formula & space group & case & functional & remark & result & measured \\
\hline
La$_{3}$Tl$_{2}$Ga & P$\bar{3}$m1, no. 164 & - & DFT (LDA) & - & average DOS within approximately ±0.4 eV of the Fermi level 0.826 states/eV per atom & - \\
Ba$_{5}$P$_{4}$ & Pnma, no. 62 & - & r2SCAN+rVV10 & - & electron effective mass m* 2.90 mₑ & - \\
(011)-oriented Rb$_{2}$O$_{2}$ surface & Immm, no. 71 & Rb-terminated, with O beneath, from the bulk band edges & DFT (r2SCAN) & The ionisation energy lies outside the usual range, so it may be wrong & surface electron affinity (EA) -0.56 eV & - \\
Pd$_{2}$CuGe & Fm$\bar{3}$m, no. 225 & - & TPSS & - & average DOS within approximately ±0.2 eV of the Fermi level 0.457 states/eV per atom; mean magnitude of the group velocity on the Fermi surface 7.320 10⁵ m/s & - \\
Sc5Pd6Al & Immm & - & DFT (r2SCAN) & - & wavelength of the reflectance dip 410 nm; reflectivity at the dip wavelength 26 % & - \\
InGa$_{2}$AlS$_{6}$ & C2/c, no. 15 & p-type conduction & r2SCAN with spin–orbit coupling & - & thermoelectric power at 900 K and a carrier density of 1e+18 cm⁻³ 764 μV/K; thermoelectric power at 900 K and a carrier density of 1e+19 cm⁻³ 566 μV/K; thermoelectric power at 900 K and a carrier density of 1e+20 cm⁻³ 367 μV/K; thermoelectric power at 900 K and a carrier density of 1e+21 cm⁻³ 168 μV/K & - \\
Hf4C2SbAs & P-6m2 & - & DFT (r2SCAN) & - & resistivity–mean free path product along the worst axis 40.9 ×10⁻¹⁶ Ω m² & - \\
CGe$_{6}$Si & P3m1, no. 156 & - & DFT (r2SCAN) & - & density 5.024 g cm⁻³; mean NN distance 2.249 angstrom; a-axis lattice constant 3.804 angstrom; unit-cell edge length c 12.55 angstrom; average C-site bond length (4 nearest neighbors) 2.186 angstrom & - \\
LiTa3B8 & P6/mmm & - & DFT (r2SCAN) & - & DOS at E$_{F}$ with SOC 0.22 per eV per atom; atomisation energy per atom including spin-orbit effects 6.74 eV per atom & - \\
γ-Li$_{3}$PS$_{4}$ & - & - & DFT (r2SCAN) & without LO-TO splitting & top zone-centre optical mode 561 cm⁻¹ & - \\
ordered Ba$_{0.5}$Sr$_{0.5}$Al & Cmcm, no. 63 & - & r2SCAN+rVV10 & elastically unstable & density 2.93 g cm⁻³ & - \\
Nd$_{2}$Fe$_{4}$Co$_{13}$ & R3m, no. 160 & neutral missing Co atom, at the Co-rich extreme & DFT (r2SCAN) & - & E$_{form}$ 1.50 eV & - \\
LiTa$_{6}$Nb$_{12}$C$_{15}$S$_{6}$ & P31m, no. 157 & - & DFT (r2SCAN) & - & density 8.26 g cm⁻³; E$_{coh}$ per atom 7.29 eV per atom; total density of states (TDOS) at E$_{F}$ 0.151 per eV per atom & - \\
NiCu & P-6m2 & - & DFT (r2SCAN) & - & volume per atom 10.9 Å³ per atom & - \\
Cu$_{6}$Al$_{2}$CrTiO$_{10}$ & Cm, no. 8 & - & r2SCAN+U & the magnetic order is undecided & maximum on-site magnetic moment 2.38 Bohr magnetons; magnetisation μ$_{0M}$ 0.11 T; energetic preference for ferromagnetism over the lowest-lying alternative ordering -29.7 meV per magnetic atom & - \\
Be & P6$_{3}$/mmc, no. 194 & - & revPBE & - & aggregate shear modulus 153 GPa; E (polycrystalline average) 322 GPa; orientation-averaged Poisson's ratio 0.0498; second-order elastic constant C$_{11}$ 305 GPa; second-order elastic constant C$_{12}$ 27.0 GPa; second-order elastic constant C$_{13}$ 10.8 GPa & shear modulus 140 GPa (293 K), Young's modulus 290 GPa (hcp), Poisson's ratio 0.032 (polycrystal, 295 K), C11 292 GPa (single crystal), C12 26.7 GPa (hcp, single crystal, 298 K), C13 14 GPa (single crystal, 300 K) \\